Computed values

At the PET-OMat-S+D3(BJ) (machine-learned potential) level, beryllium tungstate (space group F-43m) shows a volume of 20.5 Å³/atom.
At the r2SCAN+rVV10 level, Pd4S (space group I41/amd) shows a volume of 15.5 Å³/atom.
According to PBEsol, BeZnS2 (space group R3m) (under uniaxial strain of +0.5% in the [0001] direction) has a volume of 16.7 Å³/atom.
At the PBEsol level, tetragonal lead titanate shows a volume of 12.7 Å³/atom. When it is measured, the volume is 12.62 Å³/atom (298 K, diffraction).
At the r2SCAN level, ThCuBiO (space group P4/nmm) shows a volume of 19.7 Å³/atom.
At the PBE level, FeTaO4 (space group P2/c) shows a volume of 11.2 Å³/atom.
According to r2SCAN, U3ZrN4Te2 (space group P4/mmm) has a volume of 19.2 Å³/atom.
According to r2SCAN, LiIn2 (space group Cmcm) has a volume of 22.9 Å³/atom.
At the PET-OMAD-S (machine-learned potential) level, cobalt sulfarsenide (space group P213) shows a volume of 13.9 Å³/atom. In experiments on CoAsS (Pca21), the volume is 14.51 Å³/atom (diffraction).
According to HSE06+D3, In4Se5 (space group P3m1) has a volume of 26.4 Å³/atom.
According to PET-OMAD-S (machine-learned potential), face-centered cubic hafnium has a volume of 21.6 Å³/atom. As measured, Hf (P63/mmc) has a volume of 22.35 Å³/atom (diffraction).
According to r2SCAN+rVV10, Ca2TeSe (space group P4/mmm) has a volume of 29.0 Å³/atom.
At the PBEsol level, cubic BAs (space group F-43m) (+1.2% biaxial strain in the (001) plane) shows a volume of 13.9 Å³/atom. Experimentally, unstrained BAs (F-43m) has a volume of 13.63 Å³/atom (diffraction).
According to MACE-MPA-0 (machine-learned potential), VFe2Co (space group P4/mmm) (under uniaxial strain of -1.5% in the [100] direction) has a volume of 11.8 Å³/atom.
At the r2SCAN level, ErTl3 (space group Pm-3m) shows a volume of 26.0 Å³/atom. Experiment gives it a volume of 25.32 Å³/atom (diffraction).
According to r2SCAN+rVV10, Cs2PdCl5 (space group I4/mmm) has a volume of 32.0 Å³/atom.